compound	symmetry	case	functional	remark	result	lab value
ordered Hf₀.₇₅Ti₀.₂₅P	No. 156	at 7.5 GPa	DFT (PBEsol)	-	near-Fermi-level density of states (DOS, window half-width ≈ 0.2 eV) 0.253 states/eV per atom	-
Bi₂GeSe₄	No. 166	holes	HSE06 with spin–orbit coupling	-	thermopower S with 1e+18 carriers/cm³ at 300 K 319 μV/K; thermopower S with 1e+19 carriers/cm³ at 300 K 167 μV/K; thermopower S with 1e+20 carriers/cm³ at 300 K 135 μV/K; thermopower S with 1e+21 carriers/cm³ at 300 K 64 μV/K	-
HoMoO₄Br	No. 2	-	DFT (r2SCAN)	without LO-TO splitting	highest Γ-point phonon frequency 965 1/cm	-
Zr₃Ni₆Si₂	No. 229	-	DFT (r2SCAN)	-	atomic volume 14 A^3/atom	-
RbAlSiO4	Pna21	Si on Al's site	r2SCAN with HSE06 band edges	further charges may be stable	unpaired-electron count n_unp at a net charge of +1 0.00; unpaired-electron count n_unp at a net charge of 0 1	-
Cu₅CdSi₈O₂₀(OH)₄	No. 2	-	r2SCAN+U+rVV10	-	layer exfoliation energy 15.8 meV/Å²	-
Pb₂OsF₈	No. 2	-	r2SCAN+rVV10	-	first-neighbor distance r(Os–F) 1.89 Å; first-neighbor distance r(Pb–F) 2.30 Å	-
GdNb₆Cl₁₈	No. 148	-	r2SCAN+rVV10	-	magnetisation μ0M 0.15 T	-
ZrOsSi	No. 62	conduction-band electrons	r2SCAN with spin–orbit coupling	The undoped crystal's own electrons and holes change the coefficient by 10 μV/K or more up to 10²¹ per cm³ at 300 K, up to 10²¹ at 600 K and up to 10²¹ at 900 K, and the second set's often at heavier doping and lower temperature too. Those values, of which some even have their sign reversed, hang on the overlap, and on giving electrons and holes the same relaxation time. HSE06 gives these bands a gap of 0.02 eV	maximum power factor divided by relaxation time at 300 K 16 ×10¹⁰ W/(m K² s); maximum power factor divided by relaxation time at 600 K 30 ×10¹⁰ W/(m K² s); maximum power factor divided by relaxation time at 900 K 28 ×10¹⁰ W/(m K² s)	-
ZrRhB₄	No. 55	-	DFT (r2SCAN)	-	C44 106 GPa; C55 107 GPa; C66 183 GPa	-
NaCr3V2Se8	C2/m	-	DFT (r2SCAN)	-	enthalpy of formation -1.0 eV per atom	-
Sr₃Al₄	No. 63	-	DFT (r2SCAN)	-	CIELAB lightness L* 80; a* value 2; b* (CIELAB color) 4; CIELAB chroma C* 5	-
Ti₅Fe₄Pd	No. 123	-	DFT (r2SCAN)	-	crystal density 6.83 g/cm³	-
SrMg2Ir	Cmcm	-	DFT (r2SCAN)	-	interband contribution to ε2 at 0.5 eV 35; interband contribution to ε2 at 0.75 eV 35; interband contribution to ε2 at 1 eV 25; interband contribution to ε2 at 1.25 eV 21; interband contribution to ε2 at 1.5 eV 17; interband contribution to ε2 at 2 eV 15	-
Zr₃O(11-23) [R-3c] on Zr₃AlN(001) [Cmcm]	-	-	r2SCAN+rVV10	-	interfacial work of separation 4.05 J m-2; minimum distance across the interface d_min 2.20 Å; work function difference (film minus the substrate) 0.22 eV	-
AuSn₂As₃	No. 9	-	r2SCAN+rVV10	-	Fermi-level density of states g(EF) in the presence of SOC 0.08 per eV per atom	-
CaCu₂V₂O₈	No. 14	-	r2SCAN+U	-	shear modulus G 31 GPa; elastic modulus (E) 82 GPa	-
Ba₂Cu₃O₄Cl₂	No. 139	-	DFT (PBEsol)	-	atomic volume 19 A^3/atom	volume 19.10 Å³/atom (diffraction)
NbWSSe3	P3m1	+0.8% biaxial strain in the (0001) plane	BEEF-vdW	-	atomic volume 23 A^3/atom	-
vanadium(III) oxyfluoride	No. 10	-	r2SCAN+U	-	distance to the convex hull 44 meV atom⁻¹; crystal density 4.34 g/cm³	VOF (rutile, P42/mnm): density 4.41 g/cm³ (X-ray density, X-ray cell)
luzonite-type In₀.₇₅Ga₀.₂₅As	No. 215	Ga_In, in the growth that favours it most	r2SCAN+rVV10 with HSE06 band edges	-	defect formation enthalpy with the Fermi energy at midgap 0.07 eV	-
K2NiF4-type Sr₂CrO₄	-	-	DFT (r2SCAN)	-	crystal density 5.38 g/cm³; energy above the convex hull of competing phases 7 meV atom⁻¹; DOS at EF 0.24 per eV per atom	-
K₂NaIrCl₆	No. 87	-	r2SCAN+rVV10	-	calculated lowest direct energy gap with spin–orbit effects 1.95 eV	-
Rb3AgMn2Cl9	P-3m1	-	r2SCAN+U+rVV10	-	magnetisation μ0M 0.28 T; degree of spin polarisation at the Fermi energy 100 %	-
ZrCuSi(001) slab	No. 62	14.4 Å film	vdW-DF3-opt2	-	electron work function 3.7 eV	-
K₂LiMnCl₅	No. 36	-	r2SCAN+U+rVV10	-	distance to the convex hull 45 meV atom⁻¹; crystal density 2.39 g/cm³	-
Sr₃Fe₂O₅	No. 71	-	r2SCAN+U	-	Pugh's ratio B/G 1.78; compressional wave velocity 6.04 km s⁻¹; shear sound velocity 3.43 km s⁻¹; average sound velocity 3.81 km s⁻¹; Debye characteristic temperature 465 K; glass limit of κ_lat 1.2 W/m·K	-
CaAu₅	No. 216	-	DFT (r2SCAN)	-	Fermi-level density of states g(EF) in the presence of SOC 0.28 per eV per atom	-
TcZn₃In₈Sn₄P₁₆(100) slab	No. 115	-	DFT (r2SCAN)	-	surface formation energy 0.7 J m-2	-
amorphous Sb58Se42	-	-	r2SCAN+rVV10	a learned potential made the glass	constant-volume specific heat (harmonic approximation, 100 K) 0.191 J/(g K); constant-volume specific heat (harmonic approximation, 150 K) 0.215 J/(g K); constant-volume specific heat (harmonic approximation, 200 K) 0.225 J/(g K); constant-volume specific heat (harmonic approximation, 250 K) 0.230 J/(g K); constant-volume specific heat (harmonic approximation, 300 K) 0.233 J/(g K); constant-volume specific heat (harmonic approximation, 400 K) 0.236 J/(g K)	-
K₂InBiBr₆	No. 146	-	rev-vdW-DF2	-	calculated bandgap 2.0 eV	-
interface of GaSb with Mg₀.₆₈₇₅Cd₀.₃₁₂₅Se grown on GaSb(110)	-	-	HSE06 with spin–orbit coupling	-	VBM of the first layer relative to the second layer 2.09 eV; calculated band gap of the first layer 0.593 eV; calculated band gap of the second layer 2.52 eV	-